crystal	symmetry	case	method	remark	result	experimental value
In2AlAsSb2	P3m1	(11-20) surface, t_film = 4.5 Å	r2SCAN	-	calculated lowest direct band-gap energy E_dir 1.673 eV	-
SrMnSbF	P4/nmm	-	r2SCAN	-	volume per atom 22.1 Å³ per atom	-
beryllium monoxide	P42/mnm	-	PBE	-	calculated band gap 7.31 eV	BeO (wurtzite, P63mc): band gap = 10.6 eV
YHg2	P6/mmm	on the lattice of LaHg2	r2SCAN	-	electronic DOS in a window of about ±0.2 eV centered on the Fermi energy 0.677 states/eV per atom; average Fermi velocity 5.669 10⁵ m/s	-
Lu2OsCF2	Immm	-	a learned potential, which relaxed it where DFT didn't	-	volume V from ML-potential-only geometry optimization 14.06 Å³ per atom; formation energy of the structure optimised solely with a machine-learnt potential -2.127 eV atom⁻¹; energy relative to competing phases after MLIP-only relaxation 117 meV per atom	-
Cs2PbF4	I4/mmm	-	r2SCAN	-	E_f -2.74 eV atom⁻¹	-
PdUO4	I4/mmm	-	HSE06	-	calculated direct band gap 1.75 eV	-
LiBaAs	P-6m2	at a pressure of 0.5 GPa	LDA	-	volume per atom 25.3 Å³ per atom	-
GaAl2AsP2	P3m1	-	HSE06@PBE	-	calculated lowest direct band-gap energy E_dir 2.393 eV	-
InGaP2	P3m1	(11-20) surface, t_film = 8.1 Å	PBE	-	average nearest-neighbor distance 2.405 Å; z_max − z_min of the slab's atomic positions 6.737 Å; shortest nearest-neighbor distance 2.326 Å	-
TlAu3Se2	P-3m1	-	r²SCAN+rVV10	-	theoretical density 10.10 g/cc; cohesive energy (E_coh) 3.31 eV atom⁻¹	-
BeV2O6	I4/mmm	-	r2SCAN	-	theoretical density 1.68 g/cc; energy relative to competing phases 3 meV per atom; cohesive energy (E_coh) 5.93 eV atom⁻¹	-
WMoS2Se2	Cm	two-dimensional crystal, 2 monolayers	MACE-MPA-0+D3(BJ) (machine-learned potential)	-	cleavage energy Ecl 0.52 J m⁻²	-
TaRuCo2	P4/mmm	-	optB88-vdW	-	E_f -0.24 eV atom⁻¹	-
Y2PS	P4/mmm	-	PBEsol	doubtful	enthalpy of mixing ΔH_mix from the Fm-3m end members YS and YP -57.50 meV per atom	-
Cu3ScGa2O6	C2/m	-	PBEsol	-	electron effective mass m* 0.57 m_0	-